First-principles data

Pt2RbS3 (R-3m) by r2SCAN meta-GGA → volume 24 Å³ per atom
Tl2CdTe2 (Cmc21) by r2SCAN+rVV10 → volumetric mass density 7.32 g/cm3, energy relative to competing phases 36 meV per atom, atomization energy per atom 2.58 eV atom⁻¹
thallium chloride (I41/amd) by r2SCAN+rVV10 → volume 30 Å³ per atom; vs experiment: TlCl (Pm-3m): volume 29.68 Å³/atom (diffraction)
IrAgRb2Br6 (Fm-3m) by r2SCAN+rVV10 → volume 29 Å³ per atom
LaOHSe (P4/nmm) by r2SCAN meta-GGA → volumetric mass density 5.00 g/cm3, energy relative to competing phases 43 meV per atom, atomization energy per atom 5.06 eV atom⁻¹
Pt4Se2SCl2 (I-4m2) by r2SCAN meta-GGA → volumetric mass density 8.80 g/cm3
half-Heusler yttrium platinum antimonide, under 2 GPa by DFT (PBEsol) → lowest Γ-point phonon frequency excluding acoustic modes (imaginary reported as negative) 138.0 cm^-1, average lattice thermal conductivity at 300 K 6.320 W/(m K), directionally averaged lattice thermal conductivity at 300 K without isotope scattering 6.348 W/(m K)
WTiHfC2 (R3m) by DFT (PBEsol) → N(E) within ~0.2 eV of EF 0.330 states/eV per atom